{"compound": "RhCu3Rb2F12", "space_group": "No. 166", "method": "r2SCAN+U", "electrons per atom (filled shells, F 2p)": 5.7, "band centre from the valence band top (filled shells, F 2p) [eV]": -3.62}
{"compound": "Al3CsP6O20", "space_group": "No. 41", "method": "r²SCAN", "field gradient Vzz (Cs) [×10²¹ V/m²]": 4.58, "field gradient's asymmetry (Cs)": 0.48, "quadrupole coupling size (Cs) [MHz]": 0.380, "highest NQR line (Cs) [MHz]": 0.079}
{"compound": "AgPd2Sr3", "space_group": "No. 62", "method": "r²SCAN", "states at the Fermi level [per eV per atom]": 0.52}
{"compound": "Mo3Nb2Se10", "space_group": "No. 8", "system": "2D form, 2L", "method": "r2SCAN+D3(BJ)", "cleavage energy [J/m2]": 0.50}
{"compound": "Rb2H7P3O9", "space_group": "No. 2", "method": "r2SCAN shifted to the HSE06 gap", "refractive index at long wavelengths": 1.50, "electronic permittivity": 2.24, "refractive index at 589 nm": 1.51, "birefringence at long wavelengths": 0.037, "birefringence at 589 nm": 0.038, "Abbe number": 73}
{"compound": "CoHoGe3", "space_group": "No. 107", "method": "r²SCAN", "volume [Å³/atom]": 17.3}
{"compound": "CrPdNi4", "space_group": "F-43m", "method": "PET-OMat-S (machine-learned potential)", "remark": "not the ground state", "shear modulus (Hill average) [GPa]": 83.65, "Young's modulus (Hill average) [GPa]": 215.3, "elastic constant C11 [GPa]": 259.9, "elastic constant C12 [GPa]": 122.4, "elastic constant C44 [GPa]": 95.33, "Poisson's ratio (Hill average)": 0.287}
{"compound": "BaGeF", "space_group": "R-3m", "method": "r²SCAN", "absorption of a small sphere in water (400 to 700 nm) [μm²/μm³]": 8.7, "absorption of a small sphere in water (700 to 1350 nm) [μm²/μm³]": 2.1}
{"compound": "Zn3CdSe3Te", "space_group": "No. 156", "method": "r²SCAN", "volume [Å³/atom]": 25.6}
{"compound": "Cu2CeLaO2Se2", "space_group": "No. 99", "method": "r²SCAN", "mean Bader charge (La) [e]": 2.03, "mean Bader charge (Ce) [e]": 2.01, "mean Bader charge (Cu) [e]": 0.35, "mean Bader charge (O) [e]": -1.34, "mean Bader charge (Se) [e]": -1.04}
{"compound": "tetragonal strontium titanium oxide", "space_group": "No. 140", "system": "F_{O} (6-fold site), F doping level: 16.7%", "experiment": "undoped SrTiO3 (perovskite, I4/mcm): band gap 3.26 eV (single crystal, 3 K, optical absorption)", "method": "PBEsol+U", "remark": "doubtful: a missing or small moment may come from starting with too little spin, or none", "calculated widest gap near the Fermi level [eV]": 2.434}
{"compound": "Mg3SrSiN4", "space_group": "No. 88", "system": "P_{Si}", "method": "r2SCAN with HSE06 band edges", "emission width at 300 K (hole capture at charge 0) [eV]": 0.64}
{"compound": "Cd4At7Cl", "space_group": "No. 1", "method": "WC", "remark": "doubtful: it includes the strain energy of another functional's geometry", "energy of mixing from CdAt2 and CdCl2 in the I-42d structure [meV/atom]": 3.383}
{"compound": "Zn2NiRh", "space_group": "No. 123", "method": "PET-OMat-S (machine-learned potential)", "remark": "without LO-TO splitting", "highest zone-center phonon [cm-1]": 262}
{"compound": "La4FeSb2Se10", "space_group": "Pbcm", "method": "r2SCAN+rVV10", "Neel temperature [K]": 21, "mean field temperature [K]": 58, "Curie Weiss temperature [K]": -31, "magnon bandwidth [meV]": 9.2, "fastest magnon speed [km/s]": 3.5}
{"compound": "rubidium fluosilicate", "space_group": "No. 225", "system": "with the lattice vectors of Cs2SiF6", "method": "PBE0@PBE", "calculated band gap [eV]": 9.62}
{"compound": "Sn5Cu2Yb4", "space_group": "No. 59", "system": "119Sn Mössbauer effect", "method": "r²SCAN", "mean isomer shift against CaSnO3 or SnO2 [mm/s]": 1.96}
{"compound": "BiPtCa", "space_group": "No. 216", "method": "r2SCAN+rVV10", "states at the Fermi level [per eV per atom]": 0.63}
{"compound": "RhLa2C", "space_group": "No. 71", "method": "MACE-MPA-0 (machine-learned potential)", "formation energy [eV/atom]": -0.34}
{"compound": "Ti2VO4", "space_group": "Cmmm", "method": "r2SCAN+U", "density [g/cm³]": 4.68, "energy above competing phases [meV/atom]": 82}
{"compound": "NbLuSi", "space_group": "No. 129", "system": "with the lattice vectors of YNbSi", "method": "PET-OMat-S (machine-learned potential)", "lowest optical phonon at the zone centre (negative if imaginary) [cm⁻¹]": 84.23}
{"compound": "La2CaTe4", "space_group": "No. 122", "method": "r2SCAN+rVV10", "mean on site force constant (Ca) [N/m]": 46, "mean on site force constant (La) [N/m]": 87, "mean on site force constant (Te) [N/m]": 76}
{"compound": "BaGeSi3O9", "space_group": "No. 188", "method": "r²SCAN", "rms displacement along one axis at 0 K (Ba) [Å]": 0.040, "rms displacement along one axis at 0 K (Ge) [Å]": 0.033, "rms displacement along one axis at 0 K (Si) [Å]": 0.039, "rms displacement along one axis at 0 K (O) [Å]": 0.056}
{"compound": "ZnLa8Si2", "space_group": "No. 12", "method": "r²SCAN", "resistivity times mean free path along worst axis [×10⁻¹⁶ Ω m²]": 28.6, "spin polarisation of current [%]": 2}